1. CCl3F3Sn (C2/m): r²SCAN+D3(BJ) V/N 23.6 Å³ per atom
2. intermetallic LaRu₂RhGa₄ (R3̄m): DFT (r2SCAN) V/N 17.3 Å³ per atom
3. titanium selenide TiSe (P6̄m2): r²SCAN+rVV10 V/N 17.0 Å³ per atom [measured: TiSe (P63/mmc): volume = 17.06 Å³/atom (diffraction)]
4. wurtzite BP (P63mc): r²SCAN+D3(BJ) V/N 11.5 Å³ per atom [measured: BP (F-43m): volume = 11.77 Å³/atom (diffraction)]
5. Y5Ga2Pb13 (P2/m): DFT (r2SCAN) V/N 27.5 Å³ per atom
6. intermetallic Ca₂LaRh₂ (Immm): DFT (r2SCAN) V/N 24.8 Å³ per atom
7. Zn2VO4 (Imma): r²SCAN+U V/N 10.6 Å³ per atom
8. Ti₃S₂Te₄ (P3m1): r²SCAN+D3(BJ) V/N 24.5 Å³ per atom
9. Cd₂(PO₄)F (Pnnm): hybrid DFT (HSE06) V/N 15.1 Å³ per atom
10. 3C-SiC: DFT (LDA) V/N 10.2 Å³ per atom [measured: volume = 10.35 Å³/atom (diffraction)]
11. Sc₂ZnGeO₆ (R3̄): DFT (r2SCAN) V/N 10.8 Å³ per atom
12. C₁₃H₁₁N (Pc): r²SCAN+rVV10 V/N 9.3 Å³ per atom
13. MnSc2NpO8 (Cmmm): DFT (r2SCAN) V/N 11.8 Å³ per atom
14. chromium manganese silicide CrMn₂Si (Fm3̄m): SevenNet-l3i5 (machine-learned potential) V/N 11.0 Å³ per atom
15. Na2CdSiS2Se2 (Fmm2): DFT (LDA) V/N 24.8 Å³ per atom
16. intermetallic Co₄ZnGa₃ (P4/mmm): DFT (LDA) V/N 11.1 Å³ per atom
17. Ba₂CN₂Br₂ (C2/m): hybrid DFT (HSE06) V/N 27.0 Å³ per atom
18. Tl₂ReI₄Cl₂ (C2/m): r²SCAN+rVV10 V/N 33.4 Å³ per atom
19. intermetallic Y₄Ni₃Ir (Pmm2): DFT (r2SCAN) V/N 20.5 Å³ per atom
20. rubidium barium tin telluride Rb₂BaSn₂Te₄ (C2/m): hybrid DFT (HSE06) V/N 40.9 Å³ per atom
21. rubidium copper mercury chloride Rb₂CuHgCl₆ (I4/mmm): r²SCAN+rVV10 V/N 26.7 Å³ per atom
22. bismuth tin telluride Bi₂SnTe₄ (R3̄m): r²SCAN+rVV10 V/N 34.1 Å³ per atom
23. Ba₀.₂₅Sr₀.₇₅NbO₃ (Pm3̄m), random solid solution: DFT (r2SCAN) V/N 13.3 Å³ per atom
24. In₇N₃As₃Sb (Imm2), -1.6% [001] uniaxial strain: DFT (r2SCAN) V/N 22.8 Å³ per atom